- CrB-type YGe (space group Cmcm, orthorhombic): r2SCAN volume per atom 22.7 Å^3/atom
- Sn4ZnPbS2Te4 (space group Cm): PET-OMat-S (machine-learned potential) (remark: without LO-TO splitting) top zone-centre optical mode 281 cm-1
- trigonal CrMgAgF6 (space group P-31c, trigonal), T/K = 600: r2SCAN+U frequency below which phonons contribute 50% of κL in 100 nm grains 59 cm-1, frequency below which phonons contribute 90% of κL in 100 nm grains 300 cm-1
- trigonal In2Ti3ZrN2 (space group P3m1, trigonal): r2SCAN optical absorption per unit volume of a small spherical particle in water between 400 and 700 nm 15 μm²/μm³, optical absorption per unit volume of a small spherical particle in water between 700 and 1350 nm 4.6 μm²/μm³
- rhombohedral HgNa2K2Sb2 (space group R-3m, rhombohedral): r2SCAN+rVV10 convex hull distance ΔE_hull 66 meV atom⁻¹, cohesive energy (E_coh) 1.95 eV atom⁻¹, density ρ 3.46 g/cm³, spin-orbit-corrected formation energy per atom -0.473 eV atom⁻¹
- a-Si–La–Al–O–N (25.8 at.% Si, 7.3 at.% La, 5.4 at.% Al, 43 at.% O and 18.4 at.% N): r2SCAN+rVV10 (remark: a learned potential made the glass) optical dielectric constant 3.28, total static dielectric constant 10.6
- alpha-CaF2, F self-interstitial neighboring a vacant Ca site (F_i–Va_Ca): PBE0 (remark: v_Ca–F_i(-3) may not be converged) E(2-/3-) - E_VBM 3.56 eV
- monoclinic NpCe2Na3S6 (space group C2/m, monoclinic): r2SCAN separation of the two highest valence bands in the VBM spin channel 0.00 eV, absolute energy difference between the majority- and minority-spin VBMs 2.19 eV
- monoclinic C10H10B2N4 (space group P21/m, monoclinic): r2SCAN+rVV10 E_f 0.12 eV atom⁻¹
- monoclinic C16H12O2 (space group P21/c, monoclinic): HSE06+D3 lattice parameter along the a axis 11.05 Å, length of lattice vector b 7.615 Å, c lattice constant 15.80 Å, density ρ 1.347 g/cm³, avg. NN distance rNN 1.153 Å, lattice parameter β (conventional cell) 118.8 degrees; vs measured: a = 9.585, b = 13.733, c = 9.025 Å (single crystal, 293 K, single-crystal X-ray diffraction, on the paper's own axes)
- triclinic Cu2BiKS3 (space group P-1, triclinic): r2SCAN shifted to the HSE06 gap index of refraction at 589 nm along a principal axis tilted 15° from b 3.09, refractive index at 589 nm in a direction 14° from the a axis 3.71, RI at 589 nm (close to the ab-plane normal) 4.08
- orthorhombic CrAl2S4 (space group Imma, orthorhombic): r2SCAN Al 3p PDOS at EF (states/eV/Al atom) 0.021, Cr 3d PDOS at EF (states/eV/Cr atom) 0.23, S 3p PDOS at EF (states/eV/S atom) 0.032